Simulation summary

With BEEF-vdW, we obtain for NbMo3Se2Te6 (space group P3m1) a volume per atom of 26.0 Å^3/atom.

Calculations on La5RhSn2 (space group Pbam) with r²SCAN yield a volume per atom of 32.2 Å^3/atom.

With r²SCAN, we obtain for PbSnSSe (space group R3m) a volume per atom of 27.0 Å^3/atom.

With r2SCAN+rVV10, we obtain for Ti6SnPb (space group Pm-3) ((1,1) superlattice) a volume per atom of 17.9 Å^3/atom.

Calculations on C28H34CoN4O12 (space group P-1) with r2SCAN+rVV10 yield a volume per atom of 9.0 Å^3/atom.

Experimentally, unstrained C6HF5O (Cc) has a volume of 12.02 Å³/atom (292 K, diffraction). With HSE06+D3(BJ), we obtain for C6HF5O (space group Cc) (uniaxially strained by -2% along [100]) (remark: doubtful: the cell isn't fully relaxed) a volume per atom of 11.8 Å^3/atom.

With r²SCAN, we obtain for PdZn15P32 (space group P1) a volume per atom of 19.6 Å^3/atom.

With GGA-PBEsol, we obtain for W5Al2C3 (space group R-3m) a volume per atom of 12.6 Å^3/atom.

With r2SCAN+rVV10, we obtain for In3SbS4 (space group P-1) a volume per atom of 26.2 Å^3/atom.

Calculations on Pt2AuCu3 (space group P4/mmm) with r²SCAN yield a volume per atom of 13.7 Å^3/atom.

With TM, we obtain for Fe2Ni2Al (space group R-3m) a volume per atom of 11.3 Å^3/atom.

Calculations on ThOsSi3 (space group I4mm) with r²SCAN yield a volume per atom of 17.9 Å^3/atom.

With r²SCAN, we obtain for CsRb3S2 (space group P-4m2) a volume per atom of 40.7 Å^3/atom.

With r2SCAN+rVV10, we obtain for SrMgSe2 (space group R-3m) a volume per atom of 25.1 Å^3/atom.

Calculations on ZnWN2 (space group P6_3mc) with r²SCAN yield a volume per atom of 10.6 Å^3/atom.

Calculations on LaAuCuGa (space group R3m) with GGA-PBEsol yield a volume per atom of 20.4 Å^3/atom.

With r2SCAN+SOC, we obtain for WVN (space group P3m1) a volume per atom of 11.3 Å^3/atom.

With r2SCAN+D3(BJ), we obtain for Hf2TiSe6 (space group C2/m) (uniaxially strained by +1% along [010]) a volume per atom of 24.2 Å^3/atom.

Calculations on Sr5ZnP4 (space group P1) (NM calculation) with r²SCAN yield a volume per atom of 30.8 Å^3/atom.

Calculations on La4Se2Br3 (space group P-3m1) with r2SCAN+rVV10 yield a volume per atom of 30.3 Å^3/atom.

Calculations on BaB2PbO6 (space group R-3) with DFT-LDA yield a volume per atom of 13.3 Å^3/atom.

With rVV10, we obtain for In4Se5S3 (space group Cm) (ordered, space group Cm, 52% unlike pairs) a volume per atom of 25.8 Å^3/atom.

In experiments on TiPO4 (Cmcm), the volume is 11.09 Å³/atom (diffraction). With r2SCAN+U, we obtain for CrVO4-type TiPO4 (space group Cmcm) a volume per atom of 11.3 Å^3/atom.

Calculations on Ba2AlNbO6 (space group Fm-3m) with DFT-LDA yield a volume per atom of 12.2 Å^3/atom.

With vdW-DF2, we obtain for Al4PSb3 (space group I-42m) a volume per atom of 29.1 Å^3/atom.

Calculations on Na3CeBi3Se8 (space group R-3m) with r2SCAN+rVV10 yield a volume per atom of 28.0 Å^3/atom.

With r²SCAN, we obtain for DyRh2B2C (space group I4/mmm) a volume per atom of 12.2 Å^3/atom.

With GAM, we obtain for Ba2Zn2AsSbF2 (space group P4mm) (-1.5% uniaxial strain along [100]) a volume per atom of 24.2 Å^3/atom.

With r²SCAN, we obtain for MgP2 (space group P2_1/c) a volume per atom of 23.1 Å^3/atom.

Calculations on Ti3Ge (space group Pm-3m) with r²SCAN yield a volume per atom of 16.0 Å^3/atom.

Calculations on ZnSnSb2 (space group I-42d) with r²SCAN yield a volume per atom of 31.5 Å^3/atom.

Calculations on ScCrMn (space group Amm2) with r²SCAN yield a volume per atom of 17.6 Å^3/atom.